Calculated properties

formula	symmetry	system	functional	result	experiment
W10GeSi5	I422	-	DFT (r2SCAN)	cell volume per atom 14.4 Å³ per atom	-
monoclinic Na2MnScS4	P2/m	-	DFT (r2SCAN)	theoretical band gap E_g 0.00 eV	-
monoclinic C5H4N2O5Pb	P21/c	-	r2SCAN+rVV10	modulus of rigidity (G) 13.2 GPa; Young modulus 35.9 GPa; Poisson ratio 0.36; mass density 3.71 g/cm^3; B 34.8 GPa; universal anisotropic index 5.1	-
monoclinic MnAuF6	C2/c	-	r2SCAN+U	elastic stiffness C46 -6.5 GPa	-
Ta3NbOs2	Cmmm	189Os Mössbauer spectrum	DFT (r2SCAN)	osmium isomer shift δ_IS (rel. to Ir-189 source) -0.87 mm/s	-
tetragonal Cs2ZnSiTe4	I-42m	-	PET-OMat-S+D3(BJ) (machine-learned potential)	ΔH_f -0.60 eV/atom	-
C7H5O2Cl	P-1	-	r2SCAN+rVV10	elastic stiffness C45 -7.3 GPa; elastic stiffness C46 -3.5 GPa; elastic stiffness C56 0.7 GPa	-
wurtzite-derived Mg2PN3	-	ε_biax = -1.2% in the (100) plane	mBEEF	theoretical band gap E_g 4.68 eV	unstrained Mg2PN3 (Cmc21): optical gap = 5.0 eV (at an unstated temperature, by diffuse reflectance spectroscopy)